compound	symmetry	system	theory	remark	result	expt.
Pt5PdTe12	C2/m	neutral Pt vacancy (site 2 of 3), 36-atom cell	r2SCAN-L	-	electronic DOS in a window of about ±0.4 eV centered on the Fermi energy 0.402 states/eV per atom	-
orthorhombic CsNbWO6	No. 74	-	DFT (r2SCAN)	-	absolute value of the nuclear quadrupole coupling constant of niobium 47.5 MHz; highest nuclear quadrupole resonance frequency of niobium 7.75 MHz; principal EFG component V_zz at the W site 14.6 ×10²¹ V/m²; EFG asymmetry (W) 0.52	-
triclinic Li2CeCuCl8	No. 2	-	r2SCAN+rVV10	-	E(VB) − E(VB−1) in the spin channel of the valence-band maximum 0.00 eV	-
trigonal Cs3RbMn2Br9	No. 164	-	DFT (r2SCAN)	-	average manganese spin moment with its induced spin polarisation included 4.49 μB	-
orthorhombic DyFeC2	No. 38	isolated Sc impurity	DFT (r2SCAN)	it replaces Dy	dissolution enthalpy under solute-saturated conditions 0.54 eV; ΔV on adding the solute -3.9 Å³ per solute atom	-
monoclinic Na2S2O3	No. 14	-	DFT (r2SCAN)	-	maximum polar LO phonon wavenumber 1175 1/cm	-
skutterudite LaOs4Sb12	-	-	DFT (r2SCAN)	-	E_coh 4.20 eV/atom	-
monoclinic CuNiGe3O8	No. 8	(100) plane strained biaxially by -2.25%	DFT (r2SCAN)	-	wavenumber of the lowest-lying optical phonon at the Brillouin zone centre (negative if imaginary) 160.1 1/cm	-
monoclinic TlSc(CO3)2	No. 15	-	DFT (r2SCAN)	-	2p-projected electron count per C site in the occupied bands 1.4; C 2p-band center vs. VBM (occupied states) -6.10 eV; 2p-projected electron count per O site in the occupied bands 4.8; O 2p-band center vs. VBM (occupied states) -3.23 eV	-
tetragonal Mg2CdAs2	No. 142	-	hybrid DFT (HSE06)	-	theoretical E_g^dir 1.36 eV	-
LuNiGa2	Cmcm	-	DFT (r2SCAN)	-	bulk modulus B 112 GPa	-
rhombohedral Ti3Pt4	No. 148	-	DFT (r2SCAN)	-	principal EFG component V_zz at the Ti site -2.12 ×10²¹ V/m²; EFG asymmetry (Ti) 0.22; absolute value of the nuclear quadrupole coupling constant of titanium 12.7 MHz; highest nuclear quadrupole resonance frequency of titanium 2.70 MHz	-
rhombohedral Mn2GaC	No. 166	-	DFT (r2SCAN)	-	3d-projected electron count per Mn site in the occupied bands 5.6; band center ε_3d − E_F of occupied Mn states -2.83 eV; 4s-projected electron count per Ga site in the occupied bands 1.2; band center ε_4s − E_F of occupied Ga states -6.82 eV; 4p-projected electron count per Ga site in the occupied bands 2.3; band center ε_4p − E_F of occupied Ga states -3.90 eV	-
CsCeCo2F8	R-3	-	r2SCAN+U	-	magnetization M 0.0 μ_B/atom	-
hexagonal BaPtZn	No. 194	-	DFT (r2SCAN)	-	mean atomic volume 26 Å3/atom	-
orthorhombic TaIrSi2	No. 26	-	optPBE-vdW	-	formation energy per atom -0.2 eV/atom	-
orthorhombic ZrAu4Al2	No. 62	-	DFT (r2SCAN)	-	plasma frequency 3.64 eV; √⟨v_F²⟩ 5.16 ×10⁵ m/s; bulk resistivity × electron mean free path 20.4 ×10⁻¹⁶ Ω m²; min. plasma freq. 2.76 eV; largest intraband plasma frequency 4.89 eV; product of resistivity and electron mean free path along the most favourable axis 12.0 ×10⁻¹⁶ Ω m²	-
orthorhombic K8Sb2Po	No. 71	-	r2SCAN shifted to the HSE06 gap with spin–orbit coupling	-	zero-frequency electronic refractive index 2.43; electronic part of the relative permittivity (ε_el) 5.90; refractive index n (λ = 589 nm) 2.85; optical anisotropy Δn in the long-wavelength limit 0.039; birefringence Δn at 589 nm 0.085; absorption threshold for vertical transitions at α = 1 μm⁻¹ 1.09 eV	-
orthorhombic CsZnMoF6	No. 74	-	r2SCAN+U	-	mean atomic volume 17 Å3/atom	-
cubic Ti6RuPd	No. 200	-	DFT (PBEsol)	without LO-TO splitting	ω_max(Γ) 303 1/cm	-
Ba3LaInO6	R-3c	-	DFT (r2SCAN)	-	E_hull 0.0 meV atom⁻¹; cohesive energy per atom 5.50 eV/atom; ρ 6.47 g/cm³	-
orthorhombic Pu2Ir5B4	No. 69	-	DFT (r2SCAN)	-	mean atoms-in-molecules (AIM) basin volume for Pu 18.9 Å^3; mean atoms-in-molecules (AIM) basin volume for Ir 17.2 Å^3; mean atoms-in-molecules (AIM) basin volume for B 7.5 Å^3	-
cubic Cs2MnF6	No. 225	-	r2SCAN+U	without LO-TO splitting	ω_max(Γ) 614 1/cm	highest zone-centre phonon 619 cm⁻¹ (powder, infrared absorption in Nujol mull)
trigonal Cs3KZn2Cl8	No. 164	-	r2SCAN+rVV10	-	mean atomic volume 33 Å3/atom	-
silicon scandium aluminum oxide glass (Si0.53Sc0.27Al0.2O1.765)	-	-	DFT (r2SCAN)	a learned potential made the glass	formation energy -3.148 eV/atom	-
Te-Ge-Se glass (20 at.% Ge and 6 at.% Se, balance Te)	-	-	r2SCAN+rVV10	a learned potential made the glass	average Born effective charge of Ge 2.10 e; average Born effective charge of Se -1.79 e; average Born effective charge of Te -0.42 e	-
CaLaRh2Al4	Amm2	-	DFT (r2SCAN)	-	elastic constant C11 133 GPa; elastic constant C12 78.3 GPa; elastic constant C13 41.4 GPa; elastic constant C22 162 GPa; elastic constant C23 43.7 GPa; elastic constant C33 82.0 GPa	-
4H-SiC	No. 186	pair made of Be replacing Si and P replacing Si (Be(Si)–P(Si))	hybrid DFT (HSE06)	-	total magnetic moment in charge state 0 1 μB; total magnetic moment in charge state -1 0 μB	-
monoclinic FeAu3O6	No. 12	-	r2SCAN+U and HSE06	-	static dielectric constant κ 11	-
Co5Ge3	Cmmm	-	DFT (r2SCAN)	-	formation energy per atom 0.0 eV/atom	-
film of FePt (100) on Lu2Si2O7 (110)	-	-	r2SCAN+rVV10	this method failed a lab check: work of separation	W_sep 1.10 J m-2	-
Tl2Mg2US6	C2/m	-	r2SCAN+rVV10	-	3p-projected electron count per S site in the occupied bands 4.7; S 3p-band center vs. VBM (occupied states) -1.77 eV	-